DFT results

* Sc-Ni-Sn compound Sc₂Ni₂Sn [P4/mbm, #127]: r²SCAN energy above the convex hull 12 meV/atom, cohesive energy Ec 4.72 eV atom⁻¹, Fermi-level density of states 0.70 per eV per atom, γ_bare 8.25 mJ/(mol K²), density 6.44 g/cm3, formation energy with SOC -0.594 eV atom⁻¹
* ScHfSb (scandium hafnium antimonide) [P4/nmm, #129]: r²SCAN energy above the convex hull 18 meV/atom, cohesive energy Ec 5.07 eV atom⁻¹, Fermi-level density of states 0.82 per eV per atom, γ_bare 5.82 mJ/(mol K²), density 8.37 g/cm3, formation energy with SOC -0.754 eV atom⁻¹
* Sc3MgC [C2/m]: r²SCAN energy above the convex hull 60 meV/atom, cohesive energy Ec 4.62 eV atom⁻¹, Fermi-level density of states 0.62 per eV per atom, γ_bare 7.35 mJ/(mol K²), density 2.83 g/cm3
* Ti-Co-Ni compound Ti₆CoNi₅ [C2/m, #12]: r²SCAN energy above the convex hull 43 meV/atom, cohesive energy Ec 5.03 eV atom⁻¹, Fermi-level density of states 0.75 per eV per atom, γ_bare 21.2 mJ/(mol K²), density 6.62 g/cm3
* Ir2PdAl8 [Immm]: r²SCAN energy above the convex hull 107 meV/atom, cohesive energy Ec 4.90 eV atom⁻¹, Fermi-level density of states 0.23 per eV per atom, γ_bare 6.1 mJ/(mol K²), density 7.07 g/cm3, formation energy with SOC -0.611 eV atom⁻¹
* Ca₂La₃Ge₃ (calcium lanthanum germanide) [P6₃/mcm, #193]: r²SCAN energy above the convex hull 0.0 meV/atom, Fermi-level density of states 0.11 per eV per atom, γ_bare 2.16 mJ/(mol K²), density 5.05 g/cm3
* Fe-Ga compound Fe₄Ga [I4/m, #87]: r²SCAN energy above the convex hull 69 meV/atom, cohesive energy Ec 4.34 eV atom⁻¹, Fermi-level density of states 0.62 per eV per atom, γ_bare 7.30 mJ/(mol K²), density 7.98 g/cm3
* Sr2Pt2Ag [C2/c]: r²SCAN energy above the convex hull 21 meV/atom, cohesive energy Ec 4.29 eV atom⁻¹, Fermi-level density of states 0.31 per eV per atom, γ_bare 3.65 mJ/(mol K²), density 9.31 g/cm3, formation energy with SOC -0.688 eV atom⁻¹
* Ti-Ni-Zn compound Ti₆Ni₇Zn₁₆ [Fm3̄m, #225]: r²SCAN energy above the convex hull 68 meV/atom, cohesive energy Ec 3.14 eV atom⁻¹, Fermi-level density of states 0.59 per eV per atom, γ_bare 40.3 mJ/(mol K²), density 7.36 g/cm3
* La2EuSi2 [P4/mbm]: r²SCAN energy above the convex hull 0.0 meV/atom, cohesive energy Ec 4.58 eV atom⁻¹, Fermi-level density of states 0.68 per eV per atom, γ_bare 8.05 mJ/(mol K²), density 5.72 g/cm3
* Sr2AgSi [P21/m]: r²SCAN energy above the convex hull 57 meV/atom, cohesive energy Ec 3.14 eV atom⁻¹, Fermi-level density of states 0.63 per eV per atom, γ_bare 5.96 mJ/(mol K²), density 4.28 g/cm3
* Y6NiSe5 [C2/m]: r²SCAN energy above the convex hull 0.0 meV/atom, cohesive energy Ec 5.30 eV atom⁻¹, Fermi-level density of states 0.28 per eV per atom, γ_bare 8.0 mJ/(mol K²), density 5.67 g/cm3
* Sr3AgAu2 [Cmmm]: r²SCAN energy above the convex hull 61 meV/atom, cohesive energy Ec 3.10 eV atom⁻¹, Fermi-level density of states 0.73 per eV per atom, γ_bare 10.32 mJ/(mol K²), density 7.52 g/cm3, formation energy with SOC -0.585 eV atom⁻¹
* Rb₄PdPtAs₂ (rubidium palladium platinum arsenide) [C2/m, #12]: r2SCAN+rVV10 energy above the convex hull 0.0 meV/atom, cohesive energy Ec 2.99 eV atom⁻¹, Fermi-level density of states 0.24 per eV per atom, γ_bare 4.56 mJ/(mol K²), density 5.55 g/cm3, formation energy with SOC -0.481 eV atom⁻¹
* Y-Ru-Au-Al compound Y₂RuAuAl₄ [Amm2, #38]: r²SCAN energy above the convex hull 83 meV/atom, cohesive energy Ec 4.73 eV atom⁻¹, Fermi-level density of states 0.54 per eV per atom, γ_bare 10.16 mJ/(mol K²), density 6.27 g/cm3, formation energy with SOC -0.707 eV atom⁻¹
* In₁₁S₁₆ (indium sulfide) [P4̄m2, #115]: r²SCAN energy above the convex hull 18 meV/atom, cohesive energy Ec 3.47 eV atom⁻¹, Fermi-level density of states 0.14 per eV per atom, γ_bare 8.9 mJ/(mol K²), density 4.54 g/cm3
* OsB2 [P63/mmc]: r²SCAN energy above the convex hull 13 meV/atom, cohesive energy Ec 7.05 eV atom⁻¹, Fermi-level density of states 0.31 per eV per atom, γ_bare 2.22 mJ/(mol K²), density 12.98 g/cm3, formation energy with SOC -0.205 eV atom⁻¹; vs measured: OsB2 (Pmmn): Sommerfeld coefficient = 1.95 mJ/(mol K²) (below 10 K, by heat capacity, on a single crystal); OsB2 (orthorhombic, Pmmn): density = 12.83 g/cm³ (theoretical density from lattice)
* La2Mn3FeGe4 [P-4m2]: r²SCAN energy above the convex hull 21 meV/atom, cohesive energy Ec 4.36 eV atom⁻¹, Fermi-level density of states 0.34 per eV per atom, γ_bare 8.0 mJ/(mol K²), density 6.76 g/cm3
* PtLaAsO [P4/nmm, #129]: r²SCAN energy above the convex hull 46 meV/atom, cohesive energy Ec 5.87 eV atom⁻¹, Fermi-level density of states 0.35 per eV per atom, γ_bare 3.28 mJ/(mol K²), density 9.39 g/cm3, formation energy with SOC -2.025 eV atom⁻¹
* Sc-Ni-Pd-Zn compound Sc₄Ni₂PdZn [R3̄m, #166]: r²SCAN energy above the convex hull 26 meV/atom, cohesive energy Ec 4.41 eV atom⁻¹, Fermi-level density of states 0.74 per eV per atom, γ_bare 13.84 mJ/(mol K²), density 5.77 g/cm3
* Nb-V-Al compound Nb₁₂VAl₃ [Pmmm, #47]: r²SCAN energy above the convex hull 22 meV/atom, cohesive energy Ec 5.97 eV atom⁻¹, Fermi-level density of states 1.05 per eV per atom, γ_bare 39.5 mJ/(mol K²), density 7.45 g/cm3
* La₂AlGe₂ (lanthanum aluminum germanide) [C2/c, #15]: r²SCAN energy above the convex hull 58 meV/atom, cohesive energy Ec 4.64 eV atom⁻¹, Fermi-level density of states 0.49 per eV per atom, γ_bare 5.75 mJ/(mol K²), density 6.08 g/cm3
* Y-Sn compound YSn [Cmcm, #63]: r²SCAN energy above the convex hull 33 meV/atom, cohesive energy Ec 4.51 eV atom⁻¹, Fermi-level density of states 0.48 per eV per atom, γ_bare 2.28 mJ/(mol K²), density 6.23 g/cm3, formation energy with SOC -0.822 eV atom⁻¹
* Ba₅YTe₆ (barium yttrium telluride) [C2/m, #12]: r2SCAN+rVV10 energy above the convex hull 31 meV/atom, cohesive energy Ec 4.53 eV atom⁻¹, Fermi-level density of states 0.26 per eV per atom, γ_bare 7.2 mJ/(mol K²), density 5.33 g/cm3, formation energy with SOC -1.986 eV atom⁻¹
* V-Ni-Rh compound VNiRh₂ [R3̄m, #166]: r²SCAN energy above the convex hull 20 meV/atom, cohesive energy Ec 5.39 eV atom⁻¹, Fermi-level density of states 0.64 per eV per atom, γ_bare 6.04 mJ/(mol K²), density 10.26 g/cm3
* Ca-La-Zn compound CaLa₆Zn₂ [C2/m, #12]: r²SCAN energy above the convex hull 12 meV/atom, cohesive energy Ec 3.33 eV atom⁻¹, Fermi-level density of states 0.90 per eV per atom, γ_bare 18.99 mJ/(mol K²), density 5.66 g/cm3
* SrAu₆Ge (strontium gold germanide) [R3̄m, #166]: r²SCAN energy above the convex hull 81 meV/atom, cohesive energy Ec 3.56 eV atom⁻¹, Fermi-level density of states 0.35 per eV per atom, γ_bare 6.56 mJ/(mol K²), density 12.63 g/cm3, formation energy with SOC -0.280 eV atom⁻¹
* Sr-Pd-Au compound Sr₂PdAu₇ [P4̄m2, #115]: r²SCAN energy above the convex hull 65 meV/atom, cohesive energy Ec 3.67 eV atom⁻¹, Fermi-level density of states 0.20 per eV per atom, γ_bare 4.8 mJ/(mol K²), density 12.52 g/cm3, formation energy with SOC -0.509 eV atom⁻¹
* Rh3Sn7 [Im-3m]: r²SCAN energy above the convex hull 30 meV/atom, cohesive energy Ec 4.25 eV atom⁻¹, Fermi-level density of states 0.37 per eV per atom, γ_bare 8.7 mJ/(mol K²), density 9.07 g/cm3, formation energy with SOC -0.331 eV atom⁻¹
* K4NaNi3F12 [Im-3m]: r2SCAN+U energy above the convex hull 19 meV/atom, Fermi-level density of states 0.22 per eV per atom, γ_bare 10.6 mJ/(mol K²), density 3.68 g/cm3
* PaHCl₂ [P6₃/mmc, #194]: r2SCAN+rVV10 energy above the convex hull 0.0 meV/atom, cohesive energy Ec 4.56 eV atom⁻¹, Fermi-level density of states 0.04 per eV per atom, γ_bare 0.36 mJ/(mol K²), density 6.05 g/cm3, formation energy with SOC -1.584 eV atom⁻¹
* Ga-Sn compound GaSn [Cmcm, #63]: r²SCAN energy above the convex hull 142 meV/atom, cohesive energy Ec 2.91 eV atom⁻¹, Fermi-level density of states 0.44 per eV per atom, γ_bare 2.08 mJ/(mol K²), density 6.74 g/cm3, formation energy with SOC 0.144 eV atom⁻¹